{"formula": "NdH7CS2NO8 (P21/c, 80 atoms per cell, 293 K, diffraction)", "source": "experimental", "unit cell volume": "825 Å³, or 10.31 Å³ per atom"}
{"formula": "C12H12Cl2CuN4O10 (P-1, 41 atoms per cell, 293 K, diffraction)", "source": "experimental", "unit cell volume": "457.2 Å³, or 11.15 Å³ per atom"}
{"formula": "SrZrO3 (cubic perovskite, Pm-3m, 5 atoms per cell)", "source": "experimental", "unit cell volume": "71.68 Å³, or 14.34 Å³ per atom"}
{"formula": "Ni5SnB2O10 (Pnma, 72 atoms per cell, diffraction)", "source": "experimental", "unit cell volume": "695.5 Å³, or 9.66 Å³ per atom"}
{"formula": "BiSbTeSe2 (R3m, hexagonal axes, Z = 3, powder XRD of crushed crystals)", "source": "experimental", "unit cell volume": "440.8 Å³, or 29.38 Å³ per atom"}
{"formula": "CdF2 (fluorite, Fm-3m, Z = 4)", "source": "experimental", "unit cell volume": "158.4 Å³, or 13.20 Å³ per atom"}
{"formula": "Dy2O3 (Ia-3, Z = 16, X-ray powder diffraction)", "source": "experimental", "unit cell volume": "1213 Å³, or 15.16 Å³ per atom"}
{"formula": "V4Cu9Cl2O18 (P-1, Z = 1, diffraction)", "source": "experimental", "unit cell volume": "442.1 Å³, or 13.40 Å³ per atom"}
{"formula": "HgHo (CsCl type, Pm-3m, Z = 1, 298 K)", "source": "experimental", "unit cell volume": "49.03 Å³, or 24.51 Å³ per atom"}
{"formula": "FeSb2O4 (schafarzikite, P42/mbc, Z = 4, single crystal)", "source": "experimental", "unit cell volume": "436.1 Å³, or 15.57 Å³ per atom"}
{"formula": "Mg2Dy (MgZn2 type, P63/mmc, 12 atoms per cell)", "source": "experimental", "unit cell volume": "308.2 Å³, or 25.69 Å³ per atom"}
{"formula": "YCu2In (MnCu2Al type, Fm-3m, Z = 4)", "source": "experimental", "unit cell volume": "287.6 Å³, or 17.98 Å³ per atom"}
{"formula": "Hf3Si2 (P4/mbm, Z = 2, X-ray diffraction)", "source": "experimental", "unit cell volume": "179.5 Å³, or 17.95 Å³ per atom"}
{"formula": "TaTlS3 (Pnma, 20 atoms per cell, diffraction)", "source": "experimental", "unit cell volume": "459.3 Å³, or 22.97 Å³ per atom"}
{"formula": "CsK2BiCl6 (C2/c, 80 atoms per cell, diffraction)", "source": "experimental", "unit cell volume": "2542 Å³, or 31.78 Å³ per atom"}
{"formula": "PdO (PtS type, P42/mmc, 4 atoms per cell)", "source": "experimental", "unit cell volume": "48.84 Å³, or 12.21 Å³ per atom"}